Simulation summary

Boltzmann equation in r2SCAN+rVV10 gives CdTe2Zn in No. 115 a ratio of the best direction's lattice thermal conductivity to the worst's at 300 K by the Boltzmann equation in r2SCAN of 1.16, a lattice thermal conductivity in its worst direction at 300 K by the Boltzmann equation in r2SCAN of 5.11 W/(m K), a mean width of the phonons, as a share of their frequency, in r2SCAN with dispersion forces at 300 K of 1.5 % and a mean lattice thermal conductivity at 300 K by the Boltzmann equation in r2SCAN of 5.66 W/(m K). In experiments on Cd0.5Zn0.5Te (alloy, F-43m), the thermal conductivity is 2.473 W/(m K) (295 K, photopyroelectric diffusivity and effusivity).
r2SCAN+rVV10 gives Cu2S2Se2SiZn in No. 5 a magnetic moment of 0.00 μB/atom.
r2SCAN meta-GGA predicts that Ga3In2N4Sb in No. 160 has a density of states within about 0.2 eV of the Fermi level of 0.107 states/eV per atom.
r2SCAN meta-GGA gives Ti2Co2Ga in P4/mbm a states at the Fermi level of 0.88 per eV per atom.
r2SCAN meta-GGA predicts that LaSbO4 in I41/a has an electron density of states mass of 0.50 m_e, an effective density of conduction states at 300 K of 8.8e+18 per cm³, a distance to the next conduction band of 1.57 eV, a hole mass of 8.0 m_e, a hole density of states mass of 17 m_e and an effective density of valence states at 300 K of 1.8e+21 per cm³.
r2SCAN meta-GGA gives CuGaIrPd in No. 216 a states at the Fermi level per eV per atom of its element (Ir 5d) of 0.64, a states at the Fermi level per eV per atom of its element (Pd 4d) of 0.25, a states at the Fermi level per eV per atom of its element (Cu 3d) of 0.17, a states at the Fermi level per eV per atom of its element (Ga 4s) of 0.022 and a states at the Fermi level per eV per atom of its element (Ga 4p) of 0.12.
Boltzmann equation in r2SCAN predicts that NaCaTi2W2Co4GeAs5 in Pm has a share of the lattice thermal conductivity that is tunnelling between modes at 300 K by the Boltzmann equation in r2SCAN of 2.57 %, a ratio of the lattice thermal conductivity in r2SCAN at 300 K in the best direction to that in the worst of 4.7, a lattice thermal conductivity in r2SCAN at 300 K in the worst direction of 2.32 W/(m K), a mean width of the phonons, as a share of their frequency, in r2SCAN at 300 K of 0.7 % and a mean lattice thermal conductivity at 300 K by the Boltzmann equation in r2SCAN of 7.82 W/(m K).
r2SCAN meta-GGA gives TaPd2 in Immm (-1.5% biaxial strain in the (100) plane) (remark: without LO-TO splitting) a highest zone-center phonon of 217 cm-1.
r2SCAN+U+rVV10 predicts that Br2CoO in No. 71 has a volume of 20.3 Å³/atom.
r2SCAN meta-GGA predicts that AgAlAu4Mg2 in No. 166 has an interband ε2 (3 eV) of 4.0 and an interband ε2 (5 eV) of 3.4.
r2SCAN+rVV10 with HSE06 band edges predicts that monoclinic Y2GeO5(20-1)/monoclinic ZnV2O6(10-1) has a valence offset (film less substrate) of 0.01 eV and a conduction offset (film less substrate) of 2.29 eV.
r2SCAN meta-GGA predicts that Sr3IrSn3 in C2/m has a resistivity times mean free path along worst axis of 102 ×10⁻¹⁶ Ω m².
r2SCAN+rVV10 predicts that GaMgTe3 in No. 11 has an absorption of a small sphere in water (400 to 700 nm) of 17 μm²/μm³ and an absorption of a small sphere in water (700 to 1350 nm) of 1.8 μm²/μm³.
r2SCAN meta-GGA predicts that IrSbY in No. 62 has a mean Bader charge (Y) of 1.73 e, a mean Bader charge (Ir) of -1.62 e and a mean Bader charge (Sb) of -0.11 e.
r2SCAN meta-GGA predicts that Ni2MnGe in Cmcm has a resistivity times mean free path along worst axis of 22.3 ×10⁻¹⁶ Ω m² and a spin polarisation of current of 53 %.
r2SCAN meta-GGA predicts that Ni4GeSi in P4mm has a nearest neighbours (Ni–Si) of 2.22 Å and a nearest neighbours (Ni–Ge) of 2.28 Å.
r2SCAN meta-GGA gives the (10-1) surface of Sc3SbSe2 in C2/c (ending in Sc3SbSe2 over Sc3SbSe2) a surface energy of 0.47 J/m2.
r2SCAN meta-GGA predicts that cubic perovskite CsF3Sr has a nearest neighbours (Sr–F) of 2.38 Å and a nearest neighbours (Cs–F) of 3.37 Å.
r2SCAN+rVV10 shifted to the HSE06 gap predicts that Cl6MgRbRh in No. 149 has a refractive index at 589 nm (across c) of 1.85 and a refractive index at 589 nm (along c) of 1.80.
r2SCAN meta-GGA gives Ag2MgZn in No. 123 a field gradient Vzz (Zn) of 1.22 ×10²¹ V/m², a field gradient's asymmetry (Zn) of 0.00, a quadrupole coupling size (Zn) of 3.61 MHz and a highest NQR line (Zn) of 1.08 MHz.
r2SCAN meta-GGA gives MgSnZn in No. 216 an elastic constant (C11) of 88.8 GPa, an elastic constant (C12) of 41.4 GPa and an elastic constant (C44) of 35.9 GPa.
r2SCAN+rVV10 predicts that Au2P2Se6 in C2/m has a colour CIELAB (L*) of 60, a colour CIELAB (a*) of -4, a colour CIELAB (b*) of 2 and a colour CIELAB (C*) of 5.
r2SCAN meta-GGA predicts that FeRh3Zr4 in No. 123 has a mean Bader basin volume (Zr) of 13.9 Å³, a mean Bader basin volume (Fe) of 18.4 Å³ and a mean Bader basin volume (Rh) of 21.8 Å³.
r2SCAN with spin–orbit coupling predicts that Ba3H4S5 in No. 164 has a valence spin splitting of 0.00 meV, a valence spin splitting coefficient α of 0.00 eV Å, a conduction spin splitting of 0.00 meV and a conduction spin splitting coefficient α of 0.00 eV Å.